Simulation summary

C10H2F4O2S (P-1) by HSEsol => calculated bandgap energy 4.08 eV
Co₃Al (P6̄m2), (112̄0) slab, film 6.4 angstroms in thickness by DFT-PBEsol => calculated bandgap energy 0.00 eV
Y₂RuZnB (P4/mmm) by HISS => calculated bandgap energy 0.00 eV
CaZn₂Al₂ (I4/mmm) by MS-PBEl => calculated bandgap energy 0.00 eV
Rb₃Ca₂Br₆F (I4/mmm) by DFT-HSE06 => calculated bandgap energy 5.41 eV
Pb2CdO2I2 (C2/m) by DFT-HSE06 => calculated bandgap energy 3.03 eV
Pd₄CuTe (Cmcm) by DFT-r2SCAN => calculated bandgap energy 0.00 eV
Ca₇CuV₄O₁₂ (P3m1) by DFT-HSE06 => calculated bandgap energy 1.95 eV
Na₃AgZr₂Se₆ (C2/m) by DFT-r2SCAN => calculated bandgap energy 1.25 eV
ZnAlON (Pca2₁) by DD-RSH-CAM with spin-orbit coupling => calculated bandgap energy 4.71 eV
Co₂MnSe₄ (C2/m) by DFT-HSE06 => calculated bandgap energy 0.00 eV
Ba₂PdAuSb₂ (P6̄m2) by r²SCAN+rVV10 => calculated bandgap energy 0.00 eV
ScTi₅Zn₆ (C2/m) by DFT-r2SCAN => calculated bandgap energy 0.00 eV
Mg₂ZnF₆ (Pnnm) by DFT-HSE06 => calculated bandgap energy 7.89 eV
Mo₄S₂TeSe₅ (Pm) by DFT-HSE06 => calculated bandgap energy 1.26 eV
CaAu₄In₂ (I4/mmm), under biaxial strain of -2% in the (100) plane by DFT-HSE06 => calculated bandgap energy 0.00 eV
Ir₂Si₃S (P2₁) by HSEsol => calculated bandgap energy 0.12 eV
In3AsSe3 (Cm) by GW (G₀W₀@r²SCAN) => calculated bandgap energy 1.12 eV
PtPd₂Ni₄ (R3m), in the ferromagnetic phase by TM => calculated bandgap energy 0.00 eV
Y₂BeSi₃ (P6/mmm) by DFT-r2SCAN => calculated bandgap energy 0.00 eV
HgSiSe (P3m1) by DFT-HSE06 => calculated bandgap energy 0.00 eV
36H-SiC, under uniaxial strain of +4.5% in the [0001] direction by B1WC => calculated bandgap energy 2.63 eV; vs expt.: unstrained SiC (4H, P63mc): band gap = 3.2 eV (scanning tunnelling spectroscopy)
In₅N₂PSbAs (Cm) by WC => calculated bandgap energy 0.00 eV
HfSnS₄ (P3m1), (0001) biaxial strain, ε∥ = +1.5%, ε⊥ = 0 by evGW0@r²SCAN => calculated bandgap energy 2.32 eV